| crystal | space group | functional | remark | result | measured |
|---|---|---|---|---|---|
| NiPd2V | I4/mmm, no. 139 | DFT (r2SCAN) | - | Neel temperature 310 K; mean field temperature 402 K; magnon bandwidth 401 meV; slowest magnon speed 65 km/s | - |
| Ag2MnO4Zn | P2/m, no. 10 | r2SCAN+U | - | Neel temperature 28 K; mean field temperature 96 K; Curie Weiss temperature 74 K; magnon bandwidth 36 meV; fastest magnon speed 2.0 km/s | - |
| K2Mo2NiO8 | Cmce, no. 64 | r2SCAN+U | - | Neel temperature 1.3 K; mean field temperature 14 K; Curie Weiss temperature -11 K; magnon bandwidth 1.9 meV; fastest magnon speed 1.0 km/s | - |
| CoLa2RaS5 | I4/mcm, no. 140 | DFT (r2SCAN) | - | Neel temperature 30 K; mean field temperature 42 K; Curie Weiss temperature -42 K; magnon bandwidth 7.2 meV; fastest magnon speed 4.8 km/s; slowest magnon speed 3.4 km/s | - |
| Br8FeLi6 | I4/mmm, no. 139 | r2SCAN+U | - | Neel temperature 1.4 K; mean field temperature 3.5 K; Curie Weiss temperature -8.8 K; magnon bandwidth 0.80 meV; fastest magnon speed 0.66 km/s; slowest magnon speed 0.02 km/s | - |
| Tl2Cu(CO3)2 | P21/c | r2SCAN+U | - | Neel temperature 1.6 K; mean field temperature 17 K; Curie Weiss temperature -13 K; magnon bandwidth 5.9 meV; fastest magnon speed 2.0 km/s | - |
| MgNi2WO6 | R3 | r2SCAN+U | - | Neel temperature 23 K; mean field temperature 40 K; Curie Weiss temperature -50 K; magnon bandwidth 12 meV; fastest magnon speed 0.90 km/s; slowest magnon speed 0.29 km/s | - |
| olivine lithium iron phosphate | - | r2SCAN+U | - | Neel temperature 28 K; mean field temperature 42 K; Curie Weiss temperature -56 K; magnon bandwidth 6.1 meV; fastest magnon speed 2.1 km/s | Néel temperature = 50 K (olivine), Curie-Weiss temperature = -78 K (give or take 15, a mean over directions, from the magnetic susceptibility, on a single crystal) |
| TlMgMnBr5 | C2/c | r2SCAN+U+rVV10 | - | Neel temperature 2.0 K; mean field temperature 2.9 K; Curie Weiss temperature -4.0 K; magnon bandwidth 0.33 meV; fastest magnon speed 0.22 km/s; slowest magnon speed 0.13 km/s | - |
| CuPO3F·2H2O | P21/c, no. 14 | r2SCAN+U+rVV10 | - | Neel temperature 7.3 K; mean field temperature 17 K; Curie Weiss temperature -12 K; magnon bandwidth 10 meV; fastest magnon speed 4.0 km/s | - |
| BaLaNiSe3 | Cmcm | DFT (r2SCAN) | With all its spins parallel, the crystal lies 43 meV per spin above this order in r2SCAN+rVV10, which is far more than in the model. So its spins don't follow the model, and none of these values can be relied on | Neel temperature 9.4 K; mean field temperature 30 K; magnon bandwidth 21 meV; fastest magnon speed 6.9 km/s | - |
| CoIrLa | C2/m, no. 12 | DFT (r2SCAN) | - | Neel temperature 745 K; mean field temperature 1050 K; Curie Weiss temperature 647 K; magnon bandwidth 606 meV | - |